DFT results

NpOF4 in I4/m | r2SCAN+rVV10 | convex hull distance ΔE_hull: 107 meV per atom | cohesion energy: 5.12 eV/atom | mass per unit volume: 6.33 g/cm3 | DFT+SOC formation energy: -3.282 eV/atom
hexagonal La2O3 in P-3m1, P interstitial, optimal growth conditions for forming the defect | r2SCAN with HSE06 band edges | charge-state +5 formation energy (EF at the VB maximum): -9.60 eV | charge-state +4 formation energy (EF at the VB maximum): -6.74 eV | charge-state +3 formation energy (EF at the VB maximum): -5.41 eV | charge-state +1 formation energy (EF at the VB maximum): 1.79 eV | charge-state 0 formation energy (EF at the VB maximum): 4.79 eV | charge-state -1 formation energy (EF at the VB maximum): 7.28 eV
In2HgTeSe3 in Cm | PET-OMAD-S (machine-learned potential) | formation energy from the elements: -0.39 eV/atom
C16H22Br6F2N2Sn in P-1 | r2SCAN+D3(BJ) (remark: doubtful: the cell isn't fully relaxed) | cell volume per atom: 12.3 Å³/atom; vs lab value: volume = 12.91 Å³/atom (296 K, diffraction)
Sc2ZrAl3 in Imma | DFT-r2SCAN | partial DOS of Sc 3d states at EF per eV and Sc atom: 0.90 | partial DOS of Zr 4d states at EF per eV and Zr atom: 0.94 | partial DOS of Al 3p states at EF per eV and Al atom: 0.25
FeZn4Se5 in Cm | DFT-r2SCAN | magnetic transition temperature from mean-field theory (MFT): 258 K | paramagnetic Curie temperature θp: -264 K
Bi3Pd3Sr in P63/m | r2SCAN+rVV10 | N(EF) with SOC: 0.52 per eV per atom
IrRuO4 in I41md | DFT-r2SCAN | pressure coefficient of the highest-frequency mode: 5.3 cm-1/GPa | γi of the highest-frequency mode: 2.00 | lowest Grüneisen parameter among modes from 50 cm-1 upward: -2.8 | bulk modulus (K): 277 GPa
SnPb2S2Te in P3m1 | LC-ωPBE | calculated band-gap energy: 4.17 eV
BiRh2Ca2 in C2/c | DFT-r2SCAN | mean Bader atomic volume of calcium: 14.3 Å^3 | mean Bader atomic volume of rhodium: 27.0 Å^3 | mean Bader atomic volume of bismuth: 30.8 Å^3
Mg2LaH7 in P41212 | DFT-r2SCAN | εs: 16.9
RhPdSn4 in P4/mmm, 119Sn Mössbauer spectrum | DFT-r2SCAN | isomer shift (IS) at the Sn site relative to CaSnO3 or SnO2: 1.97 mm/s | tin quadrupole splitting Δ: 0.48 mm/s | EFG tensor eigenvalue Vzz for Sn: -5.10 ×10²¹ V/m² | asymmetry parameter of the electric field gradient at Sn: 0.95
YCo2Si2 in I4/mmm | HISS | density of states within about 0.4 eV of the Fermi energy: 0.200 states/eV per atom
Zn2YbAs2 in P-3m1 | DFT-r2SCAN | bulk-to-shear modulus ratio: 1.75 | P-wave velocity VP: 4.04 km/s | vt: 2.30 km/s | Debye sound velocity vD: 2.55 km/s | Debye temperature θD: 278 K | amorphous limit of the lattice thermal conductivity: 0.64 W m⁻¹ K⁻¹
Ir2Ni in Pnma | DFT-r2SCAN | cell volume per atom: 13.2 Å³/atom
zinc-blende BePo in F-43m | DFT-HSE06 | cell volume per atom: 24.9 Å³/atom
W3V5O20 in P-1 | r2SCAN+U | magnetization: 0.099 T
Ca3LaIn4 in R-3m | DFT-r2SCAN | unscreened free-electron (Drude) plasma energy: 4.42 eV | unscreened plasma energy (minimum over polarisation directions): 4.31 eV | −Re(ε)/Im(ε) at a wavelength of 633 nm: 0.33 | percentage of solar radiation absorbed by an opaque slab: 37 % | visible light transmittance of a 10 nm film: 24 % | ⟨ε2^inter⟩ (800–2500 nm): 23
Rh4Cr in I4/mmm | DFT-r2SCAN | Drude plasma frequency: 5.22 eV | root mean square (RMS) electron velocity on the Fermi surface: 3.69 ×10⁵ m/s | ρ0λ product: 7.42 ×10⁻¹⁶ Ω m² | ħω_p,min: 3.17 eV | largest principal plasma frequency: 5.99 eV | electrical resistivity times electron mean free path (ρ·λ) for transport along the best axis: 5.85 ×10⁻¹⁶ Ω m²
Al3GaN4 in Pm, hole carriers | HSE06 + spin-orbit coupling | Seebeck coefficient at 900 K and a carrier concentration of 1e+18 cm⁻³: 800 μV K⁻¹ | Seebeck coefficient at 900 K and a carrier concentration of 1e+19 cm⁻³: 602 μV K⁻¹ | Seebeck coefficient at 900 K and a carrier concentration of 1e+20 cm⁻³: 405 μV K⁻¹ | Seebeck coefficient at 900 K and a carrier concentration of 1e+21 cm⁻³: 216 μV K⁻¹
NbS3 in P21/m | r2SCAN+rVV10 | Im ε_inter at ħω = 0.5 eV: 19 | Im ε_inter at ħω = 0.75 eV: 4.7 | Im ε_inter at ħω = 1 eV: 4.2 | Im ε_inter at ħω = 1.25 eV: 4.7 | Im ε_inter at ħω = 1.5 eV: 4.2 | Im ε_inter at ħω = 2 eV: 4.8
CoNi2CuSn4 in P3m1, +3.38% shear strain between [0001] and [11-20] | HLE17 | density of states within about 0.2 eV of the Fermi energy: 0.580 states/eV per atom
CuCsF5 in Immm | DFT-r2SCAN | lowest optical phonon frequency at Γ (imaginary shown as negative): 66.26 cm^-1
amorphous Ga40O60, electrons trapped by the film itself, ⟨…⟩ over sites | DFT-HSE06 (remark: this method failed its lab check; a learned potential made the glass; only 1 of 6 sites gave a value) | transition level ε(0/1-) measured from the VBM: 5.05 eV | transition level ε(0/1-) measured down from the CBM: -1.37 eV | transition level ε(1-/2-) measured from the VBM: 3.06 eV | transition level ε(1-/2-) measured down from the CBM: 0.62 eV